Calculated properties

| compound | space group | case | experiment | theory | result |
|---|---|---|---|---|---|
| rock-salt PbSe | Fm-3m | +0.75% biaxial strain in the (001) plane | unstrained PbSe (Fm-3m): volume = 28.71 Å³/atom (diffraction) | DFT (r2SCAN) | mean atomic volume 29.8 Å³ per atom |
| Li2GaAlO4 | C2/m | (010) surface, 7.1 Å film | - | DFT (r2SCAN) | theoretical Eg^dir 3.202 eV |
| Al1 Cl2 Pd3 Zr2 | I-4m2 | at 2 GPa | - | DFT (LDA) | electronic DOS in a window of about ±0.2 eV centered on the Fermi energy 0.554 states/eV per atom |
| BaSnTe2 | R-3m | temperature: 600, carriers: holes, doping: 19 | - | AMSET in PBEsol with spin-orbit coupling | thermoelectric power from AMSET for 10¹⁹ holes/cm³ at 600 K 421 uV/K |